Simulation summary

At the r²SCAN level, hexagonal Ag2 In1 Mg1 (#194) shows an electric field gradient V_zz at In of -8.10 ×10²¹ V/m², an indium electric field gradient (EFG) asymmetry parameter of 0.00, a magnitude of C_Q(In) of 151 MHz and a frequency of the uppermost In NQR line of 25.2 MHz.

According to r²SCAN, CaY2InN (P4/mmm) has a real relative permittivity (n² − k²) at 633 nm of 11 and an imaginary part of the dielectric function at 633 nm of 13.

According to r²SCAN, monoclinic Cr2 Ni5 Rh2 (#12) has a largest magnetic moment from the spin density integrated over an atomic sphere of 2.49 μ_B.

According to r²SCAN, distorted-rutile NbO2 (#88) has a Θ_D of 576 K. In the lab, it shows a Debye temperature of 591 K (single crystal, 295 K, from elastic constants, ultrasonic pulse transit times).

According to r²SCAN, Ba2V2Te2O11 (P21/m) has an electric field gradient V_zz at Te of -57.8 ×10²¹ V/m² and a tellurium electric field gradient (EFG) asymmetry parameter of 0.28.

According to r²SCAN, tetragonal Cr1 Pd1 Rh6 (#123) has an elastic modulus c11 of 365 GPa, an elastic modulus c12 of 180 GPa, an elastic modulus c13 of 171 GPa, an elastic modulus c33 of 372 GPa, an elastic modulus c44 of 165 GPa and an elastic modulus c66 of 179 GPa.

According to r²SCAN shifted to the HSE06 gap, monoclinic Mn2 Se4 Tl2 V1 (#12) has a computed excess of the optical onset over the energy gap of 0.56 eV, a direct absorption onset at α = 10 μm⁻¹ of 2.72 eV, a direct optical absorption coefficient α at λ = 589 nm of 0.00 per μm and a theoretical maximum power conversion efficiency of a 0.5 μm thick solar cell from direct absorption of 11.8 %.

According to r²SCAN+rVV10, orthorhombic Cr1 Hf2 N4 Zr1 (#47) has a DOS within ~0.2 eV of E_F of 0.300 states/eV per atom, a spin polarization near the Fermi level of 3.51 % and a largest local magnetic moment (spin contribution) of 2.986 μ_B.

At the PET-OMat-S (machine-learned potential) level, rhombohedral As1 Cr1 F6 (#148) shows a cell volume per atom of 14.6 Å^3/atom.

At the r²SCAN+rVV10 level, tetragonal F4 Pb1 (#139) shows a G-modulus of 31.0 GPa, a tensile modulus of 77.0 GPa, a Poisson's ratio of 0.24, a calculated density of 6.66 g/cm3, a bulk modulus of 34.8 GPa and an A_U of 9.7. Experimentally, it has a density of 6.7 g/cm³.

At the r²SCAN level, LaNi (Cmcm) shows a plasma frequency of 4.5 eV, an RMS Fermi speed of 0.47 ×10⁶ m/s, a total DOS at the Fermi level (both spins) of 0.79 per eV per atom, an electron-phonon coupling strength of 0.74, a transport EPC parameter of 0.73 and an energy below which phonons contribute 50% of the transport coupling constant λ_tr of 8.1 meV.

According to GGA-PBEsol, trigonal As2 Na1 Rb1 Zn2 (#164) (on the lattice of RbNaZn2P2) has a lowest q = 0 optical phonon frequency ν_opt (minus sign if imaginary) of 54.19 1/cm.

According to r²SCAN+rVV10, the tetragonal As1 Mn1 O8 Y2(100) surface (#119) (10.6 Å film) (remark: doubtful: it includes the strain energy of another functional's geometry) has an E_surf of 0.80 J/m^2.

According to r²SCAN+rVV10 with HSE06 band edges, F_Se in tetragonal Ag1 Al1 Mg2 Se4 (#121) has an E_ZPL (hole capture, initial charge -1) of 1.65 eV, a d_FC (hole capture, initial charge state -1) of 0.64 eV, a mean phonon energy ħω for hole capture at q = -1 of 26 meV, a lower bound on the electron–phonon coupling strength (Huang–Rhys S) for hole capture at defect charge -1 of 24.6, a classical hole capture barrier from the configuration coordinate diagram (initial charge -1) of 0.40 eV and a PL peak position for radiative hole capture by the -1 charge state of 1.01 eV.

At the r²SCAN+rVV10 level, hexagonal Yb3Si5(10-10) on rhombohedral Ge4As2Te7(0001) shows a shortest interatomic distance across the interface of 2.64 angstrom and an interfacial dipole shift of -0.779 eV.

According to r²SCAN, hexagonal Al3 Pd1 Sc2 (#194) has a T_MF of 254 K, a Curie–Weiss θ of 254 K and a total magnon bandwidth W_mag of 463 meV.

At the r²SCAN level, hexagonal B1 O9 Tb3 W1 (#173) (at 300 K) shows a κ_L along a in a single 100 nm grain of 2.0 W/(m K), a b-axis lattice thermal conductivity of a single 100 nm grain of 2.0 W/(m K) and a phonon thermal conductivity in the c direction inside one 100 nm grain of 2.6 W/(m K).

According to r²SCAN, tetragonal Ba8 La1 (#139) has an average Bader volume of Ba of 59.3 Å³ and an average Bader volume of La of 90.0 Å³.

According to HSE, a configurationally random alloy of CaSrO (75.4% Ca) (#225) has a computed VBM–CBM gap of 5.14 eV.

According to SevenNet-0 (machine-learned potential), the tetragonal Nb1 O4 Zr1(110) surface (#109) (7.2 Å film) has an E_surf of 0.89 J/m^2.

According to r²SCAN+rVV10, the CuAlO2(01−12) (delafossite structure)/Ni(001) interface (remark: this method failed a lab check: a work of adhesion's change between two substrates) has a W_sep of 1.80 J/m^2, an adhesion energy W_ad (capped at twice the metal's surface energy) of 1.80 J/m^2 and a contact angle of 112 °.

According to r²SCAN, Rh2Ir9Pt (P4/mmm) has a computed VBM–CBM gap of 0.00 eV.

According to r²SCAN, orthorhombic Al2 B2 Be1 (#65) has a G-modulus of 108 GPa and a tensile modulus of 263 GPa.

At the r²SCAN level, orthorhombic Ba2 Cu3 O5 (#65) shows a bulk/shear modulus ratio of 2.10, a longitudinal wave speed c_L of 5.33 km s⁻¹, a shear wave velocity of 2.88 km s⁻¹, a mean sound speed of 3.21 km s⁻¹, a Θ_D of 388 K and a minimum lattice thermal conductivity κ_min of 1.0 W/(m K).